Simulation summary

[GGA-PBEsol] rhombohedral CsClF6 (R-3m, No. 166): low-frequency dielectric constant = 7.5
[GGA-PBEsol] trigonal BiBaSbO6 (P312, No. 149): low-frequency dielectric constant = 11.2
[r2SCAN and r2SCAN+rVV10] monoclinic BaAs2P (C2/m, No. 12): low-frequency dielectric constant = 14.6
[GGA-PBE] α-KNO3: low-frequency dielectric constant = 5.0 [lab value: static permittivity = 5 (293 K)]
[GGA-PBEsol] double perovskite AlLiK2H6, under 4.5 GPa pressure: low-frequency dielectric constant = 7.6
[r2SCANh] monoclinic Ga3InN4 (Cm, No. 8): low-frequency dielectric constant = 10.4
[HSEsol] PbHfO3 (Pbam): low-frequency dielectric constant = 87.6 [lab value: static permittivity = 120 (powder, dielectric measurement at room temperature)]
[B3LYP] monoclinic LaPO4 (P21/c, No. 14): low-frequency dielectric constant = 12.2 [lab value: static permittivity = 11.1 (ceramic, at microwave frequency)]
[r²SCAN] tetragonal CaCs2F4 (I4/mmm, No. 139): low-frequency dielectric constant = 8.3
[r2SCANh] rhombohedral Ti7ZrHg6Ba2O24 (R3, No. 146): low-frequency dielectric constant = 59.2
[B3LYP] cubic WNa2O4 (Fd-3m, No. 227): low-frequency dielectric constant = 6.2 [lab value: static permittivity = 5.6 (powder, microwave dielectric measurement at 13.1 GHz)]
[r²SCAN] Fr2NbSeI5 (I4mm) (remark: doubtful): low-frequency dielectric constant = 8.1